Calculated properties

crystal & space group & system & functional & remark & result & expt. \\
\hline
ZnAs$_2$Te & R3m & under biaxial strain of +1% in the (0001) plane, other dimensions fixed & HSE06+D3 & - & mean distance to the nearest neighbour 2.536 Å; shortest distance from As to its first shell of neighbours 2.473 Å; longest distance from As to its first shell of neighbours 2.595 Å & - \\
Cu2SnS3 & Imm2 & at 3 GPa & hybrid DFT (HSE06) & - & lowest optical phonon at the zone centre (negative if imaginary) 61.86 cm⁻¹ & - \\
MgPdZn$_6$ & C2/m & - & DFT (r2SCAN) & - & nearest neighbours (Zn–Zn) 2.51 Å; nearest neighbours (Pd–Zn) 2.65 Å; nearest neighbours (Mg–Zn) 2.75 Å & - \\
MnAuZn$_2$ & I4/mmm & - & DFT (r2SCAN) & - & states at Fermi level with spin-orbit coupling 0.27 per eV per atom & - \\
tetragonal LiAlSe2 (lithium aluminum selenide) & I-42d & - & DFT (r2SCAN) & - & volume 23.1 Å³ per atom & - \\
HgSnS3 & C2221 & - & DFT (r2SCAN) & - & volume 27.3 Å³ per atom & - \\
MgGa$_2$V$_3$O$_8$ & C2/m & - & r²SCAN+U & - & electrons per atom (filled shells, O 2p) 5.1; band centre from the Fermi level (filled shells, O 2p) -5.48 eV & - \\
PbSnTe2 & R-3m & Pb vacancy, in the growth that favours it most & r²SCAN+rVV10 with HSE06 band edges & - & formation energy with Fermi level in mid gap -0.39 eV & - \\
AgCu$_2$TaSe$_4$(1 0 0) surface & P-42m & terminated by a half-occupied layer of Cu, with 2 Se beneath & r²SCAN+rVV10 & - & surface energy 0.55 J/m² & - \\
HfGeO4 & P21212 & - & PET-OMat-S (machine-learned potential) & - & volume 11.0 Å³ per atom & HfGeO4 (I41/a): volume = 10.34 Å³/atom (diffraction) \\
ordered Sn$_{0.5}$Si$_{0.5}$O$_2$ & Cmmm & - & MACE-MPA-0 (machine-learned potential) & - & volume 10.2 Å³ per atom & - \\
Ba$_5$In$_2$Bi$_6$ & Pbam & - & r²SCAN+rVV10 & - & states at the Fermi level per eV per atom of its element (Ba 5d) 0.019; states at the Fermi level per eV per atom of its element (In 5s) 0.013; states at the Fermi level per eV per atom of its element (In 5p) 0.008; states at the Fermi level per eV per atom of its element (Bi 6s) 0.002; states at the Fermi level per eV per atom of its element (Bi 6p) 0.054 & - \\
Y4Sb3Te5 & Pmm2 & - & r²SCAN+rVV10 & - & magnetic moment 0.00 μB per atom & - \\
Y$_2$Pd$_4$ZnSn$_3$ & P-4m2 & 119Sn nuclear gamma resonance (NGR) spectrum & DFT (r2SCAN) & - & mean isomer shift against CaSnO3 or SnO2 1.63 mm/s & - \\
KPtO$_2$ & Cmcm & - & DFT (r2SCAN) & - & formation energy -1.06 eV per atom & - \\
AlAs (aluminum arsenide) & P4$_2$/mnm & - & DFT (PBEsol) & - & formation energy -0.36 eV per atom & AlAs (F-43m): formation enthalpy = -27 kcal/mol \\
Ni6InAl & P4/mmm & - & DFT (r2SCAN) & - & magnetic moment 0.22 μB per atom & - \\
ScZr$_3$C & Pm-3m & lattice fixed to that of ScZr$_3$O & SOGGA11 & - & lowest optical phonon at the zone centre (negative if imaginary) 140.3 cm⁻¹ & - \\
BPO$_3$ & R3 & - & DFT (r2SCAN) & - & shear modulus 81 GPa; Young's modulus 187 GPa & - \\
Heusler Ni2TiGa & Fm-3m & - & r²SCANh & - & formation energy -0.58 eV per atom & formation enthalpy = -170 kJ/mol (298 K, direct reaction calorimetry) \\
LaCeIr2Ga6 & Amm2 & - & r²SCAN+SOC & - & volume 19.5 Å³ per atom & - \\
Cu$_2$Au$_5$In & I4/mmm & - & DFT (r2SCAN) & metallic, and in good metals electrons carry most of the heat & bulk over shear modulus 5.17; longitudinal sound speed 3.41 km/s; transverse sound speed 1.34 km/s; mean sound speed 1.52 km/s; Debye temperature 177 K; minimum lattice thermal conductivity 0.52 W/(m K) & - \\
MgHfN$_2$ & R-3m & carriers: holes & full matrix elements in PBEsol, on HSE06's bands & - & hole mobility from full matrix elements 110 cm²/(V s) & - \\
YFeC$_2$ & P4/nmm & lattice fixed to that of LuFeC$_2$ & hybrid DFT (HSE06) & - & magnetic moment 0.37 μB per atom & - \\